Ga4AlSb5 in I-4 by r²SCAN → volume 29.0 Å³ per atom
CuSbTe2 (copper antimony ditelluride) in Pnma by r²SCAN → volume 29.4 Å³ per atom
Ti2CuAl9 in P-3m1 by r²SCAN → volume 15.3 Å³ per atom
Tl2U3O20I4 in P-1 by r²SCAN → volume 17.2 Å³ per atom [experiment: volume = 16.78 Å³/atom (diffraction)]
SnPd2Ca in R-3m, +3% [1-100] uniaxial strain by PBEsol → volume 20.5 Å³ per atom
BiCaCsCl6 in P312 by r2SCAN+rVV10 → volume 36.0 Å³ per atom
Cd3Nb in Pm-3m by optPBE-vdW → volume 20.2 Å³ per atom [experiment: volume = 18.72 Å³/atom (diffraction)]
FeB (iron monoboride) in Pnma by PBEsol → volume 7.7 Å³ per atom [experiment: volume = 8.23 Å³/atom (300 K, diffraction)]
PtCa3N in Pnma by r²SCAN → volume 21.2 Å³ per atom
ordered MgSi0.5Ge0.5O3 in C2/m by MACE-MPA-0 (machine-learned potential) → volume 8.9 Å³ per atom
GaCuGe in F-43m by r²SCAN → volume 16.3 Å³ per atom
BaSr2Ga2Al3 in P63/mmc by r²SCAN → volume 26.2 Å³ per atom
MnMoTa2 in Pmma by r²SCAN → volume 15.4 Å³ per atom
PdSb2O6 in P42/mnm by r²SCAN → volume 11.9 Å³ per atom
NiZrSi3 in Cmmm, at a pressure of 3 GPa by r²SCAN → volume 14.7 Å³ per atom
Tl2Rb2S3 in C2/m by r2SCAN+rVV10 → volume 34.2 Å³ per atom
CsBrF2 in Pnnm by r²SCAN → volume 27.8 Å³ per atom
Al2GaAs2Sb in I-4m2 by PBEsol → volume 24.9 Å³ per atom
PtPd3Sb in C2/m by r²SCAN → volume 16.4 Å³ per atom
TiAlC2 in P4/mmm by r2SCAN+rVV10 → volume 9.9 Å³ per atom
Cu2Mn in I4/mmm by r²SCAN → volume 12.5 Å³ per atom
Al2CuHf in Cmcm by r²SCAN → volume 15.9 Å³ per atom
Bi2CrHf6 in P-62m by r²SCAN → volume 21.9 Å³ per atom
ordered Sn0.5Ge0.5S in Cmcm by r2SCAN+rVV10 → volume 27.0 Å³ per atom